Calculated properties

formula; symmetry; case; method; volume per atom [A^3/atom]; observed
CaGeO2(OH)2; P21/c; -; PBE; 9.4; -
Li-In compound Li2In3; No. 141; -; r2SCAN; 22.9; -
lanthanum digermanide; No. 139; -; PET-OMat-S (machine-learned potential); 26.8; -
thallium monoselenide; No. 140; -; HSE06+D3; 26.9; volume 28.02 Å³/atom (diffraction)
potassium chromium trifluoride; No. 221; -; r2SCAN; 14.1; KCrF3 (I4/mcm): volume 14.69 Å³/atom (diffraction)
lithium calcium silicide (LiCaSi); No. 71; -; r2SCAN; 21.5; -
potassium lithium scandium antimonide (K2LiScSb2); No. 72; -; r2SCAN; 32.6; -
indium fluoride; No. 167; -; PET-OMat-S (machine-learned potential); 16.2; volume 15.19 Å³/atom (diffraction)
rock-salt LaP; Fm-3m; +0.75% uniaxial strain along [001]; r2SCAN; 28.1; unstrained LaP (Fm-3m): volume 27.18 Å³/atom (diffraction)
nickel uranium oxide (Ni3UO6); No. 148; -; r2SCAN+rVV10; 11.3; -
rubidium palladium sulfide (Rb2PdS6); No. 12; -; r2SCAN+rVV10; 25.2; -
face-centered cubic platinum; -; at a pressure of 10 GPa; GFN1-xTB (tight binding); 16.5; Pt (Fm-3m) at ambient pressure: volume 15.09 Å³/atom (diffraction)